C<sub>26</sub>H<sub>16</sub>CuN<sub>4</sub>O<sub>4</sub> [P-1, triclinic] by r2SCAN+rVV10 -> magnetisation 0.022 T
Ce1 Li2 Np1 Se4 [P2/m, monoclinic] by r2SCAN -> magnetisation 0.29 T
F6 Mo1 Na1 Pb1 [P-31c, trigonal] by r2SCAN+U -> magnetisation 0.24 T
Cu1 F6 Hg1 Na2 [P2<sub>1</sub>/c, monoclinic] by r2SCAN -> magnetisation 0.087 T
CeScI4 [P2/m] by r2SCAN+rVV10 -> magnetisation 0.15 T, spin polarisation at Fermi level 76 %
Nb1 Ni2 Zn1 [Pmmn, orthorhombic] by r2SCAN -> magnetisation 0.17 T, spin polarisation at Fermi level -9 %
B4 Ta3 Ti3 [Amm2, orthorhombic] by r2SCAN -> magnetisation 0.042 T, spin polarisation at Fermi level -10 %
Hf1 Mn1 P1 [Pnma, orthorhombic] by r2SCAN -> magnetisation 0.56 T, spin polarisation at Fermi level -48 %; vs experiment: saturation moment per atom = 0.6667 μB (orthorhombic TiNiSi-type, 2 K, magnetometry)